First-principles data

Al2 Mg1 S4 [I-4, tetragonal] by r2SCAN meta-GGA → volume per atom 22.1 Å³/atom; vs lab value: Al2 Mg1 S4 (Pnma): volume 19.10 Å³/atom (diffraction)
Sr2GaSiP [P21/m], C on P's site by r²SCAN+rVV10 with HSE06 band edges → trap level Et − Ev (0/1-) 0.28 eV, trap depth Ec − Et (0/1-) 0.16 eV
Ag1 Ga2 Pd6 [Fmmm, orthorhombic] by HSE06 hybrid DFT → calculated energy gap 0.00 eV
Ag1 P1 Se3 [C2/m, monoclinic], p-type transport by r²SCAN + spin-orbit coupling (remark: The undoped crystal's own electrons and holes change the coefficient by 10 μV/K or more up to 10¹⁹ per cm³ at 900 K, and the second set's often at heavier doping and lower temperature too. Those values hang on the gap, and on giving electrons and holes the same relaxation time. r2SCAN usually makes a gap too narrow. HSE06 gives these bands a gap of 1.53 eV) → Seebeck coefficient S at room temperature and doping concentration 1e+18 cm⁻³ 636 μV/K, Seebeck coefficient S at room temperature and doping concentration 1e+19 cm⁻³ 438 μV/K, Seebeck coefficient S at room temperature and doping concentration 1e+20 cm⁻³ 244 μV/K, Seebeck coefficient S at room temperature and doping concentration 1e+21 cm⁻³ 76 μV/K
S4 V3 [P63/m, hexagonal], Br_S defect (4-fold site), x_Br = 12.5% by AM05 → average DOS within approximately ±0.4 eV of the Fermi level 0.524 states/eV per atom
pyrochlore Lu2Ru2O7, O_i defect by r2SCAN meta-GGA (remark: may include the filling of a band) → O binding energy (one added atom) -1.69 eV
Cl4 Cs2 F2 V1 [C2/m, monoclinic] by r²SCAN+U+rVV10 → electric field gradient Vzz at Cs 4.48 ×10²¹ V/m², η of the EFG at Cs 0.61, magnitude of e²qQ/h at the Cs site 0.372 MHz, highest zero-field quadrupole resonance frequency of the Cs nuclei 0.077 MHz, electric field gradient Vzz at V 0.30 ×10²¹ V/m², η of the EFG at V 0.41
B1 Co1 Mo1 [Pnma, orthorhombic] by r2SCAN meta-GGA → electric field gradient Vzz at Mo -4.77 ×10²¹ V/m², η of the EFG at Mo 0.32, magnitude of e²qQ/h at the Mo site 2.54 MHz, highest zero-field quadrupole resonance frequency of the Mo nuclei 0.747 MHz, electric field gradient Vzz at Co 2.41 ×10²¹ V/m², η of the EFG at Co 0.45
Al1 Cu10 In1 [P-62m, hexagonal], -1% biaxial strain parallel to (0001) by optB88-vdW → average DOS within approximately ±0.4 eV of the Fermi level 0.274 states/eV per atom
Al1 Mg2 Zn3 [R-3m, rhombohedral], +1.6% biaxial strain parallel to (0001) by PET-OMAD-S (machine-learned potential) → total energy per atom referenced to zero strain 3.098 meV atom⁻¹, average in-plane normal stress (+ tensile, − compressive) 1.850 GPa
K4Hf5O12 [P-3m1], at 300 K by r2SCAN meta-GGA → median mean free path of heat-carrying phonons 23 nm, median vg of heat-carrying phonons 2.6 km/s, median phonon scattering time for heat-carrying modes 8.5 ps
F4 Fr1 Sc1 [Cmcm, orthorhombic] by r²SCAN shifted to the HSE06 gap → a-axis refractive index at 589 nm 1.49, refractive index nb at 589 nm 1.52, refractive index nc at 589 nm 1.48
Te [R-3, rhombohedral], H_i defect, at the allowed chemical potentials that minimize its formation energy by r²SCAN+rVV10 with HSE06 band edges → defect formation energy with EF halfway between the VBM and CBM 1.45 eV
CaHfSi2O7 [C2] by r2SCAN meta-GGA → single-crystal elastic constant C44 79.1 GPa, single-crystal elastic constant C55 100 GPa, single-crystal elastic constant C66 60.1 GPa, single-crystal elastic constant C15 -18.3 GPa, single-crystal elastic constant C25 43.9 GPa, single-crystal elastic constant C35 23.6 GPa
Mg2 N3 Ta1 [Cmc21, orthorhombic] by r2SCAN meta-GGA → energy above hull (E_hull) 53 meV atom⁻¹, crystal binding energy relative to isolated atoms 5.56 eV per atom, density ρ 5.70 g/cm^3, formation energy per atom including spin-orbit coupling -1.268 eV per atom
Cd2ZnTe3 [Immm] by HSE06 hybrid DFT (remark: doubtful: it includes the strain energy of another functional's geometry) → heat of formation -0.33 eV per atom
MgPdPt14 [P4/mmm] by r2SCAN meta-GGA → heat of formation -0.17 eV per atom
Ga2 Mn1 Nb6 [P-62m, hexagonal] by r2SCAN meta-GGA → TC 137 K, mean-field transition temperature TMF 240 K, Curie–Weiss temperature 240 K, energy span of the magnon dispersion 171 meV
Ba3 Ir1 K1 O6 [R-3c, rhombohedral] by r2SCAN meta-GGA → minimum Ir–O interatomic distance 2.01 Å, minimum K–O interatomic distance 2.61 Å, minimum Ba–O interatomic distance 2.72 Å
Nb3Pt (100) (Pm-3n)/ZnSiN2 (010) (Pna21) by r²SCAN+rVV10 (remark: this method failed a lab check: work of separation) → work per unit area to separate the interface into two free surfaces 3.45 J m⁻²
Sr2RhPdBi2 [Ibam] by r²SCAN+rVV10 → heat of formation -0.65 eV per atom
Ba4 Nb3 O12 (0001) [P63mc, hexagonal], terminated by Ba over 3 O by r2SCAN meta-GGA → workfunction 5.17 eV
Al3 Ni12 Sn1 [P4/mmm, tetragonal] by r2SCAN meta-GGA → closest Ni–Ni contact distance 2.48 Å, minimum Ni–Al interatomic distance 2.49 Å, minimum Ni–Sn interatomic distance 2.53 Å
LaRuSbO6 [P312] by DFT-LDA → highest spin moment of any atom 1.405 μB
Mn1 O2 [R-3m, rhombohedral] by r²SCAN + spin-orbit coupling → MCA constant 0.68 MJ/m³, E_MCA 0.13 meV per magnetic atom, μ₀H_a 1.5 T, dimensionless magnetic hardness (κ) 0.83, upper limit of the energy product 247 kJ/m³, net spin magnetization 1.12 T
Co1 Cu1 O3 [R-3, rhombohedral] by r²SCAN+U → density ρ 6.31 g/cm^3
SiPN3 [P21] by r2SCAN meta-GGA → electric field gradient Vzz at Si -4.44 ×10²¹ V/m², η of the EFG at Si 0.48, electric field gradient Vzz at P -5.70 ×10²¹ V/m², η of the EFG at P 0.23
Nb1 Ni1 Si1 [P63mc, hexagonal] by AM05 → calculated energy gap 0.00 eV
diamond (111) covered by WNi4 by r2SCAN meta-GGA → interface energy 3.31 J m⁻²
P1 Sb1 Sn1 Sr2 [Cm, monoclinic] by SOGGA11-X (remark: doubtful: it includes the strain energy of another functional's geometry) → E_mix (ref. Sr2SnSb2 and Sr2SnP2, both Cmc21) 34.88 meV atom⁻¹
Cu3NbTe2Se2 [Cmm2] by r²SCAN+rVV10 shifted to the HSE06 gap → refractive index n (λ → ∞) 2.96, ε∞ 8.76, refractive index at 589 nm 3.51, optical anisotropy Δn in the long-wavelength limit 0.139, Δn(589 nm) 0.230, energy at which direct absorption first reaches 1 per micrometre 2.34 eV
Sr6SeS5 [C2/m], at 600 K by r²SCAN+rVV10 → median mean free path of heat-carrying phonons 32 nm, median vg of heat-carrying phonons 2.6 km/s, median phonon scattering time for heat-carrying modes 13 ps